[rev-vdW-DF2] sulfur dioxide (SO2) [P21, #4], under 0.5 GPa: volume per atom = 16.8 Å3/atom [measured: SO2 (Aea2) at ambient pressure: volume = 18.45 Å³/atom (143 K, diffraction)]
[r²SCAN] kaliochalcite (KCu2H3S2O10) (remark: has imaginary modes): frequency of the most unstable phonon mode = -616 1/cm, maximum phonon frequency = 3565 1/cm, frequency of the highest longitudinal optical (LO) mode at the Γ point = 3565 1/cm